Simulation summary

Within r2SCAN, Ag2SiS3(001) (P21/c, monoclinic) (top layer a half layer of Ag, then 2 S, Ag, S, 2 Si, S, Ag, 2 S and 2 Ag) is found to have an outer atoms move out from slab middle (Ag) of -0.92 Å.
Within r2SCAN, Bi2O2S (I4/mmm) is found to have an electrons per atom (filled shells, Bi 6s) of 1.8, a band centre from the valence band top (filled shells, Bi 6s) of -9.11 eV, an electrons per atom (filled shells, Bi 6p) of 1.5, a band centre from the valence band top (filled shells, Bi 6p) of -4.08 eV, an electrons per atom (filled shells, O 2p) of 4.9 and a band centre from the valence band top (filled shells, O 2p) of -3.63 eV.
Mo5VTi2 (I4/mmm, tetragonal) was studied in r2SCAN, where its width of hyperbolic range equals 0.00 eV and its mean interband ε2 from 800 to 2500 nm equals 37.
AlNiNd(0001) (P-62m, hexagonal) (top layer Ni2Al3, then Nd3Ni and, on the other side, top layer Nd3Ni, then Ni2Al3) was studied in r2SCAN, where its mean surface energy equals 1.56 J/m² and its mean tensile surface stress averaged over directions equals 0.7 N/m.
Within r2SCAN, scheelite LuNbO4 (I41/a) is found to have a gap slope with pressure of 1.9 meV/GPa, a computed gap slope with log volume of -0.28 eV, a computed least direct gap slope with log volume of -0.68 eV and a hydrostatic bulk modulus of 150 GPa.
Within r²SCAN+rVV10, PbCdNa2 (F-43m, cubic) is found to have a volume of 24.7 Å³/atom. As measured, it has a volume of 25.22 Å³/atom (diffraction).
FeZrHf2 (Cmcm, orthorhombic) was studied in r2SCAN, where its states at the Fermi level per eV per atom of its element (Hf 5d) equals 0.76, its states at the Fermi level per eV per atom of its element (Zr 4d) equals 0.99 and its states at the Fermi level per eV per atom of its element (Fe 3d) equals 0.65.
NiFe3(001) (Cmmm, orthorhombic) was studied in r2SCAN, where its surface energy equals 2.45 J/m2.
N migration by the vacancy mechanism in BeO (wurtzite, on O's site, paired with a vacancy of O, charge -1) was studied in RPA+ on r²SCAN's orbitals (remark: At the highest saddle the closed shell isn't the lowest electronic state; this method missed its lab check), where its migration barrier (within the (0 0 1) plane) equals 5.35 eV.
CuVF4 (P1) was studied in r²SCAN+U, where its volume equals 12.3 Å³/atom.
Within r²SCAN with spin–orbit coupling, holes in Cd2P2O7 (P-1, triclinic) is found to have a Seebeck coefficient at 300 K (doping 1e+18 per cm³) of 664 μV/K, a Seebeck coefficient at 300 K (doping 1e+19 per cm³) of 466 μV/K, a Seebeck coefficient at 300 K (doping 1e+20 per cm³) of 271 μV/K and a Seebeck coefficient at 300 K (doping 1e+21 per cm³) of 107 μV/K.
Within r2SCAN, AlCo5Mg2B2 (P4/mbm, tetragonal) is found to have a colour CIELAB (L*) of 74, a colour CIELAB (a*) of 2, a colour CIELAB (b*) of 2 and a colour CIELAB (C*) of 3.
OsBr6F2 (P21/c, monoclinic) was studied in r²SCAN+rVV10, where its mean Bader charge (Os) equals 1.62 e, its mean Bader charge (Br) equals -0.07 e and its mean Bader charge (F) equals -0.61 e.
BiSc (P63/mmc, hexagonal) was studied in r2SCAN, where its density equals 7.62 g/cm³, its energy above competing phases equals -194 meV/atom, its cohesive energy equals 4.01 eV/atom and its states at Fermi level equals 0.20 per eV per atom.
Within r2SCAN, Cr4MoSc (F-43m, cubic) is found to have a volume of 13.6 Å³/atom.
The (110) surface of HgZnAs4 (P41) was studied in r²SCAN+rVV10 (remark: perhaps lowered by a distortion), where its surface energy equals 0.67 J/m2.
Within r2SCAN, CsXeF7 (P213, cubic) is found to have a computed band gap of 4.02 eV.
Within PBEsol+D3, ZnBeGe2As4 (I-4, tetragonal) ([110] axis strained uniaxially by +0.5%) is found to have a computed smallest direct gap of 0.686 eV.
Ca2AgGe2Si (Fmmm) was studied in r2SCAN, where its mean Bader basin volume (Ca) equals 14.6 Å³, its mean Bader basin volume (Ag) equals 25.9 Å³, its mean Bader basin volume (Ge) equals 26.9 Å³ and its mean Bader basin volume (Si) equals 24.8 Å³.
Within r²SCAN+rVV10, amorphous 60.7SiO2·34.6GeO2·4.7B2O3 (remark: a learned potential made the glass) is found to have a density of 2.673 g/cm³, a Young's modulus of 54.212 GPa, a mean coordination of the cations of 3.932, a mean bond length of 1.646 Å and a formation energy of -2.505 eV/atom.
Within r2SCAN, BiCsO2 (C2/c, monoclinic) is found to have a lattice thermal conductivity along a at 300 K by the Boltzmann equation in r2SCAN of 1.29 W/(m K), a lattice thermal conductivity along b at 300 K by the Boltzmann equation in r2SCAN of 0.58 W/(m K), a lattice thermal conductivity along c at 300 K by the Boltzmann equation in r2SCAN of 2.27 W/(m K), a free path beyond which half of the heat is carried at 300 K by the Boltzmann equation in r2SCAN of 12.2 nm, a mean lattice thermal conductivity with one isotope of each element at 300 K by the Boltzmann equation in r2SCAN of 1.35 W/(m K) and a share of the heat-carrying phonons' scattering that is by four-phonon collisions at 300 K by the Boltzmann equation in r2SCAN of 16.9 %.
Within r2SCAN, PtRh3Ca2Ge4 (P-4m2, tetragonal) is found to have a reflectance (450 nm) of 46 %, a reflectance (550 nm) of 52 %, a reflectance (633 nm) of 65 % and a reflectance (650 nm) of 66 %.
Ni7PtCoFe3 (Pmmm, orthorhombic) (-1% isotropic strain within the (001) plane) was studied in HSE12s, where its computed band gap equals 0.00 eV.
the 2D heterostructure GeS/WSe2 was studied in HSE06 with r²SCAN's spin-orbit shift, where its computed lower sheet's gap equals 1.72 eV and its computed upper sheet's gap equals 2.38 eV.